[r2SCAN+rVV10] La6Sb3Se2S (C2/m): E_hull = 21 meV per atom, cohesive energy = 5.44 eV/atom, total DOS at the Fermi energy = 0.43 per eV per atom, γ_band = 12.2 mJ/(mol K²), mass density = 6.22 g/cm³, formation enthalpy with spin-orbit coupling = -1.919 eV/atom
[r²SCAN] Mg14ZrNi (P-6m2): E_hull = 109 meV per atom, cohesive energy = 2.09 eV/atom, total DOS at the Fermi energy = 0.37 per eV per atom, γ_band = 13.9 mJ/(mol K²), mass density = 2.40 g/cm³
[r²SCAN] Ni15PdAl4 (P4/mmm): E_hull = 39 meV per atom, cohesive energy = 4.73 eV/atom, total DOS at the Fermi energy = 0.63 per eV per atom, γ_band = 29.4 mJ/(mol K²), mass density = 8.17 g/cm³
[r²SCAN] Mn3Ir (P4/mmm): E_hull = 94 meV per atom, cohesive energy = 4.47 eV/atom, total DOS at the Fermi energy = 0.46 per eV per atom, γ_band = 4.32 mJ/(mol K²), mass density = 10.42 g/cm³, formation enthalpy with spin-orbit coupling = -0.262 eV/atom [measured: Mn3Ir (L12 (AuCu3 type), Pm-3m): density = 11070 kg/m³]
[r²SCAN] MgPd4Sn3 (I4/mmm): E_hull = 93 meV per atom, cohesive energy = 3.98 eV/atom, total DOS at the Fermi energy = 0.34 per eV per atom, γ_band = 6.32 mJ/(mol K²), mass density = 9.52 g/cm³, formation enthalpy with spin-orbit coupling = -0.483 eV/atom
[PBEsol+DMFT] V2InO6 (C2/m), +0.75% biaxial strain in the (001) plane: linear specific heat coefficient γ = 19.863 mJ/(mol K²)
[r2SCAN+rVV10] amorphous Zr43Si29Y28 oxide (remark: a learned potential made the glass): phonon entropy at room temperature = 2.18 k_B per atom, zero point energy EZP = 76.8 meV per atom
[r²SCAN] Sr2P2S6 (P2_1/c): lattice vibrational entropy at 50 K = 33 J/(mol K), lattice vibrational entropy at 100 K = 99 J/(mol K), lattice vibrational entropy at 200 K = 210 J/(mol K), lattice vibrational entropy at 298 K = 291 J/(mol K), lattice vibrational entropy at 600 K = 451 J/(mol K), lattice vibrational entropy at 1000 K = 575 J/(mol K)
[r2SCAN+rVV10] amorphous Se83Si11As6 (remark: a learned potential made the glass): phonon entropy at room temperature = 4.96 k_B per atom, zero point energy EZP = 29.7 meV per atom
[PBEsol+DMFT] Cu2AuGaSe4 (I-42m), under biaxial strain of +2% in the (100) plane: linear specific heat coefficient γ = 11.136 mJ/(mol K²)
[r²SCAN] MnPt9Sn2 (P4/mmm): E_hull = 8 meV per atom, cohesive energy = 5.50 eV/atom, total DOS at the Fermi energy = 0.61 per eV per atom, γ_band = 17.3 mJ/(mol K²), mass density = 17.86 g/cm³, formation enthalpy with spin-orbit coupling = -0.392 eV/atom
[r2SCAN+rVV10] indium monotelluride (InTe) (R-3m): heat capacity at constant volume (50 K) = 26.0 J/(mol K), heat capacity at constant volume (100 K) = 40.0 J/(mol K), heat capacity at constant volume (200 K) = 47.0 J/(mol K), heat capacity at constant volume (298 K) = 48.6 J/(mol K), heat capacity at constant volume (600 K) = 49.6 J/(mol K), heat capacity at constant volume (1000 K) = 49.8 J/(mol K) [measured: InTe (I4/mcm): heat capacity = 50.68 J/(mol K) (298.15 K, adiabatic calorimetry)]
[r²SCAN] KHg2F7 (Cmmm): E_hull = 74 meV per atom, cohesive energy = 2.39 eV/atom, total DOS at the Fermi energy = 0.27 per eV per atom, γ_band = 6.3 mJ/(mol K²), mass density = 5.68 g/cm³, formation enthalpy with spin-orbit coupling = -1.608 eV/atom
[r2SCAN+U] Sr8Fe2Ru2O13 (C2/m): lattice vibrational entropy at 50 K = 40 J/(mol K), lattice vibrational entropy at 100 K = 165 J/(mol K), lattice vibrational entropy at 200 K = 418 J/(mol K), lattice vibrational entropy at 298 K = 615 J/(mol K), lattice vibrational entropy at 600 K = 1010 J/(mol K), lattice vibrational entropy at 1000 K = 1320 J/(mol K)
[r²SCAN] Nb4GaB (P4/mcc): E_hull = 22 meV per atom, cohesive energy = 6.26 eV/atom, total DOS at the Fermi energy = 0.63 per eV per atom, γ_band = 8.94 mJ/(mol K²), mass density = 8.13 g/cm³
[r2SCAN, harmonic, at constant volume] Ra2Zr6N9 (P-31m): harmonic phonon specific heat Cph at 298 K using the r2SCAN functional = 338 J/(mol K)